| compound | symmetry | case | method | mean atomic volume [Å³ per atom] | experiment |
|---|---|---|---|---|---|
| Al1 Fe1 O3 | R-3, No. 148 | - | r2SCAN+U | 9 | Al1 Fe1 O3 (Pna21): volume = 9.82 Å³/atom (30 K, diffraction) |
| Ag1 Ni1 Pt1 W1 | I-4m2, No. 119 | - | DFT (PBEsol) | 14 | - |
| Cs1 H6 K1 O10 S1 Te1 | P21/c, No. 14 | - | DFT (r2SCAN) | 13 | - |
| Mg1 S1 Se2 Zn2 | Cm, No. 8 | - | r2SCAN+D3(BJ)-ATM | 22 | - |
| Cs3 Ho1 Pm2 S6 | C2/m, No. 12 | - | r2SCAN+rVV10 | 30 | - |
| BaBi2 | Cmcm | - | r2SCAN+SOC | 38 | - |
| Nd1 Ni1 O2 | P4/mmm, No. 123 | - | DFT (r2SCAN) | 13 | volume = 12.61 Å³/atom (diffraction) |
| Ga4 Ti3 | Immm, No. 71 | +2% strain applied along the [100] axis | DFT (PBEsol) | 16 | - |
| Be1 S3 Zn2 | Imm2, No. 44 | pressurized to 6 GPa | DFT (PBEsol) | 16 | - |
| Ge1 Ni1 Ru3 Si2 Zr2 | Amm2, No. 38 | - | PET-OMat-S (machine-learned potential) | 15 | - |
| Cr1 Mo2 Ta1 | P4mm, No. 99 | - | DFT (r2SCAN) | 15 | - |
| Co1 Ga1 Mn1 O4 | P4122, No. 91 | - | r2SCAN+U | 11 | - |